Calculated properties

[vdW-DF3-opt1] orthorhombic Sr2Y2AgAuSe2Te4 (Amm2): volume = 27.6 Å³ per atom
[HSE06 + SOC] Ba3GeO5 (I4/mcm), electrons: highest power factor over relaxation time (with a coefficient of at least 100 microvolt per K, 300 K) = 2.6 ×10¹⁰ W/(m K² s)
[DFT (r2SCAN)] tetragonal CoNiAl2 (P4/mmm): absorption of a small sphere in water (400 to 700 nm) = 20 μm²/μm³, absorption of a small sphere in water (700 to 1350 nm) = 9.8 μm²/μm³
[DFT (r2SCAN)] monoclinic Zr3CSe3 (P21/m): mean Bader charge (Zr) = 1.85 e, mean Bader charge (C) = -2.23 e, mean Bader charge (Se) = -1.10 e
[r2SCAN+rVV10] rhombohedral SrLaRh (R-3m): quadrupole coupling size (La) = 6.60 MHz, highest NQR line (La) = 1.41 MHz, field gradient Vzz (Rh) = -2.19 ×10²¹ V/m², field gradient's asymmetry (Rh) = 0.00
[DFT (r2SCAN)] rhombohedral Ca4MgZnIn2 (R-3m): wavelength (dip in reflectance) = 630 nm, reflectance (dip in reflectance) = 49 %
[DFT (PBEsol)] hexagonal SnSi3 (P-6m2): lowest optical phonon at the zone centre (negative if imaginary) = 46.98 cm⁻¹
[HSE12s] cubic CaPdF6 (Fm-3m), on the lattice of SrPdF6: calculated band gap = 4.99 eV
[r2SCAN+rVV10] monoclinic BaPTe3 (P21/c): nearest neighbours (P–P) = 2.27 Å, nearest neighbours (P–Te) = 2.43 Å, nearest neighbours (Ba–Te) = 3.56 Å
[DFT (r2SCAN)] ScZrTe (P4/nmm): energy of formation = -0.83 eV per atom
[DFT (r2SCAN)] Ca4FeNi2C5 (C2/m): nearest neighbours (C–C) = 1.29 Å, nearest neighbours (Ni–C) = 1.79 Å, nearest neighbours (Fe–C) = 1.92 Å, nearest neighbours (Ca–C) = 2.54 Å
[hybrid DFT (HSE06)] Mg2Si0.486Sn0.514 (Fm-3m), random alloy: calculated band gap with spin-orbit coupling = 0.39 eV, calculated gap bowing = -0.43 eV
[r2SCAN+rVV10] NiAs (10-10)/InGaAs2 (100) [zincblende (110)] interface: shortest distance across = 2.46 Å, interface dipole = 0.63 eV
[r2SCAN+rVV10] rhombohedral Tl3Ce3HfS8 (R-3m): energy above hull = 46 meV/atom, cohesive energy = 5.11 eV/atom, density = 5.68 g/cm³, formation energy with spin-orbit coupling = -1.646 eV/atom
[Stillinger-Weber (force field)] WMoS3Te, nanosheet, +0.8% biaxial strain in its plane: energy relative to the unstrained cell = 1.504 meV/atom, mean in-plane stress, positive in tension = 0.978 N/m
[r2SCAN + SOC] monoclinic BiGaRh2S6 (P21/m), negative charge carriers (e⁻) (remark: The undoped crystal's own electrons and holes change the coefficient by 10 μV/K or more up to 10¹⁸ per cm³ at 600 K and up to 10¹⁹ at 900 K, and the second set's often at heavier doping and lower temperature too. Those values hang on the gap, and on giving electrons and holes the same relaxation time. r2SCAN usually makes a gap too narrow. HSE06 gives these bands a gap of 1.55 eV): highest power factor over relaxation time (300 K) = 11 ×10¹⁰ W/(m K² s), highest power factor over relaxation time (600 K) = 18 ×10¹⁰ W/(m K² s), highest power factor over relaxation time (900 K) = 22 ×10¹⁰ W/(m K² s)
[r2SCAN+rVV10] TmTl (110)/GeS (001) interface (remark: this method failed a lab check: work of separation): work of separation = 1.42 J/m²
[DFT (r2SCAN)] MnNi6Ir (P4/mmm): absorption of a small sphere in water (400 to 700 nm) = 12 μm²/μm³, absorption of a small sphere in water (700 to 1350 nm) = 3.4 μm²/μm³
[r2SCAN+D3(BJ)] monoclinic InSb3S2Te4 (Pm), +1% biaxial strain in the (001) plane: calculated band gap = 0.43 eV
[DFT (r2SCAN)] monoclinic Sr6Zn2N(001) surface (P21/c), terminated by a half-occupied layer of Zn over Sr: work function = 2.71 eV
[r2SCAN+rVV10] triclinic C18H12BrN5O (P-1): electrons per atom (filled shells, N 2p) = 3.1, band centre from the valence band top (filled shells, N 2p) = -4.00 eV, electrons per atom (filled shells, Br 4p) = 5.0, band centre from the valence band top (filled shells, Br 4p) = -1.89 eV
[DFT (r2SCAN)] InS (I4/mmm), (110) surface, ending in InS over InS: surface energy = 0.29 J/m²
[DFT (r2SCAN)] trigonal Sc3ZrSn2C2 (P3m1): permittivity at 633 nm (ε1) = 0.39, permittivity at 633 nm (ε2) = 20
[DFT (PBEsol)] monoclinic Ba15PbHf16O48 (Cm): net moment = 0.00 μB per atom
[derived from AFQMC on cohesion (with the RPA's size correction)] rhombohedral BaCd2(PO4)2 (R-3): correlation contribution to the cohesive energy = 1.89 eV per atom
[r2SCAN+rVV10] ZrMo2 (111)/MgSb2O6 (101) interface: shortest distance across = 2.00 Å, interface dipole = -1.59 eV
[hybrid DFT (HSE06)] tetragonal gallium(III) telluride (Ga2Te3) (I41md): median energy of the optical transitions = 5.127 eV
[DFT (r2SCAN)] tetragonal EuIr2Si2 (I4/mmm): volume = 17.1 Å³ per atom [experiment: volume 16.78 Å³/atom (diffraction)]
[DFT (r2SCAN)] tetragonal AgSn2 (I4/mcm): mean Bader basin volume (Ag) = 19.7 Å³, mean Bader basin volume (Sn) = 25.7 Å³
[DFT-LDA] orthorhombic Al3NP2 (Imm2): shear modulus (Hill average) = 59.44 GPa, Young's modulus (Hill average) = 152.0 GPa, Poisson's ratio (Hill average) = 0.279, Vickers hardness (empirical estimate) = 8.975 GPa, longitudinal speed of sound in a polycrystal = 8.489 km/s
[DFT (r2SCAN)] In2BiS (R-3m) (remark: doubtful: it relaxed to a cell whose proportions differ from the given one's by over 8%): elastic Debye temperature = 160.9 K
[r2SCAN+U+rVV10] MnGe3Cl8 (P1): electron density of states mass = 2.1 m_e, effective density of conduction states at 300 K = 7.6e+19 per cm³, distance to the next conduction band of its spin = 0.06 eV, hole mass = 1.2 m_e, hole density of states mass = 3.2 m_e, effective density of valence states at 300 K = 1.4e+20 per cm³